r2SCAN+rVV10 gives monoclinic CeAgIBr<sub>4</sub> in C2/m a volume of 35.9 Å³/atom.
r2SCAN+rVV10 predicts that monoclinic LiAuBr<sub>4</sub> in P2<sub>1</sub>/c has a mean Bader charge (Li) of 0.91 e, a mean Bader charge (Au) of 0.53 e and a mean Bader charge (Br) of -0.36 e.
DFT (PBEsol) predicts that CaLiAs in P-6m2 has a formation energy of -0.92 eV/atom.
DFT (r2SCAN) predicts that rhombohedral BeCd<sub>3</sub>TeS<sub>3</sub> in R3m (keeping the BeHg<sub>3</sub>TeS<sub>3</sub> lattice) (remark: without LO-TO splitting) has a highest zone-center phonon of 435 cm-1.
HSE06+D3(BJ) gives triclinic C<sub>28</sub>H<sub>24</sub>N<sub>2</sub>O<sub>4</sub>S<sub>4</sub> in P-1 (at 2 gigapascals) a calculated smallest direct gap of 1.861 eV.
DFT (r2SCAN) gives tetragonal Mn<sub>2</sub>FeGeN in P4/mmm an interband ε2 (3 eV) of 14 and an interband ε2 (5 eV) of 8.0.
r2SCAN+U gives triclinic KSn<sub>2</sub>MoF<sub>8</sub> in P-1 an other spins edge below the valence band top of 0.18 eV and an other spins edge above the conduction band bottom of 0.05 eV.
DFT (PBEsol) predicts that orthorhombic IrNi in Pmmn has a lowest optical phonon at the zone centre (negative if imaginary) of 139.3 cm⁻¹, an electron-phonon coupling constant λ of 0.278 and an electrons' mean free path at 300 K of 6.328 nm.
r2SCAN+rVV10 predicts that Pm-3m FeCo(110) on Pmc21 ScAlN2(110) [wurtzite (10-10)] (remark: this method failed a lab check: work of separation) has a work of separation of 2.42 J/m².
r2SCANh gives monoclinic Cu<sub>2</sub>GeS<sub>3</sub> a Debye temperature of 364 K. In experiments on it, the Debye temperature is 254 K (300 K).
MS2 predicts that tetragonal Ca<sub>2</sub>ScNbO<sub>6</sub> in P4/mmm (remark: doubtful: it includes the strain energy of another functional's geometry) has a formation energy of -3.07 eV/atom.
DFT (r2SCAN) predicts that orthorhombic CsLiTiF<sub>6</sub> in Pbcn has a hole mass (along c) of 24 m_e and a hole mass (along a) of 36 m_e.
PET-MAD, harmonic, on a structure that the potential relaxed and DFT didn't gives orthorhombic PdSe<sub>2</sub> in Pbca (remark: without LO-TO splitting) a highest zone-center phonon of 263 cm-1. In experiments on it, the highest zone-centre phonon is 271.5 cm⁻¹ (orthorhombic puckered pentagonal layered, 300 K, Raman).
DFT (r2SCAN) predicts that monoclinic Ag<sub>2</sub>Mo<sub>2</sub>O<sub>5</sub>(SeO<sub>3</sub>)<sub>2</sub> in C2/c has a bulk modulus of 52 GPa.
DFT (r2SCAN) predicts that a neutral nitrogen vacancy defect in orthorhombic Mg<sub>3</sub>MoN<sub>4</sub> in Pmn2<sub>1</sub> has a change of the net moment by a vacancy of 1 μB.
DFT (PBE) gives inverse spinel MgFe<sub>2</sub>O<sub>4</sub> in Imma (remark: without LO-TO splitting) a highest zone-center phonon of 604 cm-1.
DFT (r2SCAN) predicts that rhombohedral Mo<sub>3</sub>Te<sub>4</sub> in R-3 (600 K) has a frequency below which heat is carried (50%) of 23 cm-1 and a frequency below which heat is carried (90%) of 46 cm-1.
DFT (r2SCAN) predicts that rhombohedral Rb<sub>4</sub>HgF<sub>6</sub> in R-3c has an energy above hull of 0.0 meV/atom, a cohesive energy of 3.36 eV/atom, a density of 4.88 g/cm³ and a formation energy with spin-orbit coupling of -2.565 eV/atom.
DFT (r2SCAN) gives monoclinic Mo<sub>2</sub>SiO<sub>5</sub> in C2 a magnetic moment of 0.00 μB/atom.
r2SCAN+rVV10 gives CsAlCl4 in Pnma a volume of 31.1 Å³/atom. When it is measured, the volume is 32.35 Å³/atom (diffraction).
MS-B86bl gives LaZn2P2 in I4/mmm (on the lattice of LaCu2P2) a density of states within about 0.2 eV of the Fermi level of 0.328 states/eV per atom.
DD-r2SCANH gives rhombohedral KOsF<sub>6</sub> in R-3 an onset of strong absorption (10 per μm) of 9.857 eV, a reflectance at 589 nm of 3.251 %, a refractive index at 589 nm of 1.440, an extinction coefficient at 589 nm of 0.000, a refractive index at 193 nm of 1.514 and an extinction coefficient at 193 nm of 0.000.
DFT (r2SCAN) predicts that the (100) face of orthorhombic Sr<sub>4</sub>(CN<sub>2</sub>)N<sub>2</sub> in Pnma (terminated by Sr over N, N and Sr) (remark: The ionisation energy lies outside the usual range, so it may be wrong) has an outer atoms move out from slab middle (Sr) of -0.39 Å.
DFT (r2SCAN) gives cubic CuAl<sub>5</sub>Se<sub>8</sub> in F-43m a mean Bader charge (Cu) of 0.44 e, a mean Bader charge (Al) of 2.23 e and a mean Bader charge (Se) of -1.45 e.
DFT (r2SCAN) gives LaIr3Pd2 in P6/mmm an electrons per atom (filled shells, Pd 4d) of 9.1 and a band centre from the Fermi level (filled shells, Pd 4d) of -3.40 eV.
DFT (r2SCAN) predicts that orthorhombic Y<sub>2</sub>Cu<sub>4</sub>Zn<sub>5</sub> in Immm has a resistivity times mean free path along worst axis of 20.4 ×10⁻¹⁶ Ω m².
DFT (PBEsol) gives tetragonal LaAgGa<sub>2</sub>Al in I-4m2 a volume of 19.9 Å³/atom.
DFT (r2SCAN) gives monoclinic BaCa<sub>2</sub>Ge<sub>2</sub> in P2<sub>1</sub>/m an absorption of a small sphere in water (400 to 700 nm) of 11 μm²/μm³ and an absorption of a small sphere in water (700 to 1350 nm) of 2.3 μm²/μm³.
r2SCAN+U linear response, Monte Carlo predicts that NiFe2O4 in Pma2 (transition: Néel) has a Néel temperature by linear response of 618 K.
LAK predicts that monoclinic Li<sub>2</sub>GeSeTe in P2<sub>1</sub>/m (remark: doubtful: it includes the strain energy of another functional's geometry) has a formation energy of -0.74 eV/atom.
DFT (r2SCAN) predicts that trigonal K<sub>3</sub>Li<sub>2</sub>RhF<sub>9</sub> in P-3m1 has a hole mass (in the ab plane) of 12 m_e.
DFT (r2SCAN) gives tetragonal HfMoCo<sub>4</sub>Zn<sub>2</sub> in P4/mmm a bulk modulus of 172 GPa.